Simulation summary

h-ScFeO3 by HSE06 -> sizes of the largest moments within atomic spheres (Fe) 3.90 μB, sizes of the largest moments within atomic spheres (O) 0.12 μB; vs expt.: ScFeO3 (R3c): ordered moment = 3.71 μB (for Fe, roughly, at 5 K)
NbCrBa2O6 (space group Fm-3m, #225) by HSE06 -> sizes of the largest moments within atomic spheres (Cr) 2.46 μB
Cu3LaSr2O7 (space group Pmmm, #47) by HSE06 -> sizes of the largest moments within atomic spheres (Cu) 0.67 μB
Hg2CuTeO6 (space group C2/m, #12) by HSE06 -> sizes of the largest moments within atomic spheres (Cu) 0.75 μB
K3CeCr2O8 (space group Cm) by HSE06 -> sizes of the largest moments within atomic spheres (Cr) 1.40 μB
Mn2CeRaO5 (space group P4/mmm, #123) by HSE06 -> sizes of the largest moments within atomic spheres (Mn) 3.82 μB, sizes of the largest moments within atomic spheres (Ce) 0.81 μB
Mn2Ac3LiO9 (space group P-3m1, #164) by HSE06 -> sizes of the largest moments within atomic spheres (Mn) 2.54 μB
Ta2NiSr3O9 (space group P-3m1, #164) by HSE06 -> sizes of the largest moments within atomic spheres (Ni) 1.73 μB
CeUO4 (space group R-3m) by HSE06 -> sizes of the largest moments within atomic spheres (Ce) 0.93 μB, sizes of the largest moments within atomic spheres (U) 0.89 μB
Cs2CuSe2O6 (space group C2/m, #12) by HSE06 -> sizes of the largest moments within atomic spheres (Cu) 0.72 μB
IrRuO4 (space group Cmmm, #65) by HSE06 -> sizes of the largest moments within atomic spheres (Ru) 1.01 μB, sizes of the largest moments within atomic spheres (Ir) 0.35 μB
PaCoNaO4 (space group Imma, #74) by HSE06 -> sizes of the largest moments within atomic spheres (Co) 2.64 μB
CuTlCsF6 (space group Imma, #74) by HSE06 -> sizes of the largest moments within atomic spheres (Cu) 0.83 μB
CsFeInCl6 (space group C2) by HSE06 -> sizes of the largest moments within atomic spheres (Fe) 3.62 μB
NiCu2GeO4 (space group P2/m, #10) by HSE06 -> sizes of the largest moments within atomic spheres (Ni) 1.69 μB
TaAl2Sr3O9 (space group P-3m1, #164) by HSE06 -> sizes of the largest moments within atomic spheres (O) 0.26 μB
CoF2·2H2O (space group P-1, #2) by HSE06 -> sizes of the largest moments within atomic spheres (Co) 2.65 μB
CuTlBr5 (space group C2/c, #15) by HSE06 -> sizes of the largest moments within atomic spheres (Cu) 0.50 μB
VSnMg2O6 (space group P1, #1) by HSE06 -> sizes of the largest moments within atomic spheres (V) 0.77 μB
TlV2P4O14 (space group P-1, #2) by HSE06 -> sizes of the largest moments within atomic spheres (V) 1.55 μB
CaCo4O8 (space group C2/m) by HSE06 -> sizes of the largest moments within atomic spheres (Co) 1.02 μB
CoLi3NaTeO6 (space group C2, #5) by HSE06 -> sizes of the largest moments within atomic spheres (Co) 2.62 μB
BiCaSr (space group P4/nmm, #129) by HSE06 -> sizes of the largest moments within atomic spheres (Ca) 0.22 μB, sizes of the largest moments within atomic spheres (Sr) 0.12 μB
Ni3OF5 (space group P2/m, #10) by HSE06 -> sizes of the largest moments within atomic spheres (Ni) 1.82 μB, sizes of the largest moments within atomic spheres (O) 0.82 μB, sizes of the largest moments within atomic spheres (F) 0.11 μB